First-principles data

Zn2AsPSe6 (space group R3)
functional: r2SCAN+rVV10
electron density-of-states effective mass: 0.40 m₀
effective electron mass m_n* in the direction of lowest mass: 0.21 m₀
largest principal value of the conduction-band effective mass tensor: 1.86 m₀
splitting between the lowest and next conduction bands at the conduction band minimum: 0.76 eV
hole density-of-states effective mass: 3.33 m₀
lowest hole effective mass in any crystal direction: 0.50 m₀

LuMgPtIn (space group F-43m)
functional: r²SCAN
density ρ: 11.00 g/cm3
cohesive energy (E_coh): 4.24 eV per atom
density of states at the Fermi level: 0.19 per eV per atom

antifluorite K2O (space group Fm-3m)
functional: GGA-PBEsol
density ρ: 2.447 g/cm3
mean nearest-neighbour distance: 2.748 angstrom
cell parameter a: 6.347 angstrom
average nearest-neighbor distance at the 4-coordinate K site: 2.748 angstrom
lab value: density = 2.32 g/cm³ (cubic, 293 K, listed as specific gravity), a = 6.436 Å (anti-fluorite, 298 K)

Ni3PdIn2 (space group P-6m2)
functional: GGA-PBE
electronic DOS in a window of about ±0.2 eV centered on the Fermi energy: 0.848 states/eV per atom

Ta3NiB4H (space group Pmmm)
functional: r²SCAN
G-modulus: 170 GPa
Young's modulus of elasticity: 428 GPa

MoTc4N3 (space group P-6m2)
functional: r²SCAN
K_0: 365 GPa

Nb2CAs MAX phase (space group P63/mmc)
functional: GGA-PBE
ΔH_f: -0.70 eV per atom

Li2CaSiO4 (space group Pmc21)
functional: r²SCAN
remark: without LO-TO splitting
top zone-centre optical mode: 968 cm⁻¹

2H-SiC (space group P63mc)
functional: GGA-PBE
density ρ: 3.17 g/cm3
energy relative to competing phases: 3 meV/atom
cohesive energy (E_coh): 6.41 eV per atom
lab value: density = 3.2 g/cm³ (2H wurtzite, single crystal, X-ray density, X-ray diffraction); SiC (phase not stated): cohesive energy = 283 kcal/mol (heat of vaporization)

Sn3Se2S4 (space group P-3m1)
functional: r2SCAN+rVV10
bulk modulus of elasticity: 34 GPa
G-modulus: 21 GPa
Young's modulus of elasticity: 52 GPa

LiBe2BS4 (space group Pmn21)
functional: GGA-PBEsol
volume per atom: 14.4 Å³ per atom

Bi2GaReO8 (space group Pm)
functional: r²SCAN
remark: without LO-TO splitting
top zone-centre optical mode: 966 cm⁻¹

CaO2H2 (space group Pnma)
functional: GGA-PBE
calculated direct band gap: 3.92 eV

3R-MoS2 (space group R3m)
functional: r2SCAN, of the electrons alone, at long wavelengths
birefringence: 1.418
refractive index (RI): 3.443
lab value: refractive index = 4.6 (3-layer polytype, at 760 nm, in the basal plane, s-SNOM imaging of waveguide modes); MoS2 (layered, uniaxial, P63/mmc): size of the birefringence = 1.34 (at 1550 nm, optically negative, spectroscopic ellipsometry)

LaCuSi (space group P63/mmc)
functional: GGA-PBEsol
intrinsic resistivity at 300 K: 49.6 μΩ-cm

CsCl-type IrAl
functional: r²SCAN
mean magnitude of the group velocity on the Fermi surface: 5.069 10⁵ m/s
direction-averaged ω_p: 4.330 eV
direction-averaged ρλ: 24.38 10⁻¹⁶ Ω m²

Tl2RaBaO5 (space group Cc)
functional: r²SCAN
net magnetic moment μ: 0.00 μB/atom

KNaTe (space group P4/nmm)
functional: GGA-PBEsol
second-order elastic constant C33: 30.39 GPa
second-order elastic constant C44: 9.32 GPa
VRH Poisson's ratio: 0.270
speed of sound (longitudinal, polycrystalline): 3.191 km/s
S-wave velocity of the polycrystalline material: 1.791 km/s
Debye temperature (elastic): 183.2 K

CaCuSe2 (space group P4/mmm)
functional: revPBE
remark: doubtful
electronic DOS in a window of about ±0.2 eV centered on the Fermi energy: 0.307 states/eV per atom

KAgBr2 (space group R-3m)
functional: optB86b-vdW
net magnetic moment μ: 0.00 μB/atom

rock-salt TaC (space group Fm-3m), -0.5% biaxial strain in the (001) plane
functional: r²SCAN
lowest zone-center optical phonon frequency (negative if imaginary): 537.6 cm⁻¹
basal-plane ρ_e-ph at 300 K: 17.98 μΩ-cm
c-axis electron-phonon resistivity at 300 K: 20.14 μΩ-cm
EPC constant λ: 0.942
electronic MFP λ_e (T = 300 K): 3.842 nm
lab value: unstrained TaC (Fm-3m): resistivity = 25 μΩ cm (298 K); unstrained TaC (NaCl type, Fm-3m): resistivity = 30 μΩ cm; unstrained TaC (rock salt, Fm-3m): electron–phonon coupling constant = 0.65 (powder, by McMillan's formula, specific heat and Tc with McMillan formula)

FeOF (space group Pmmn)
functional: r2SCAN+rVV10
exfoliation energy: 28.0 meV Å⁻²
E_exf (no vdW term): 10.4 meV Å⁻²

VMoMn (space group I4mm)
functional: r²SCAN
calculated bandgap energy: 0.00 eV

ordered Ge0.25Si0.75 (space group Fmm2), -1% uniaxial strain along [001]
functional: Tersoff (force field)
E_strain: 0.423 meV/atom
uniaxial tensile stress (negative in compression): -0.615 GPa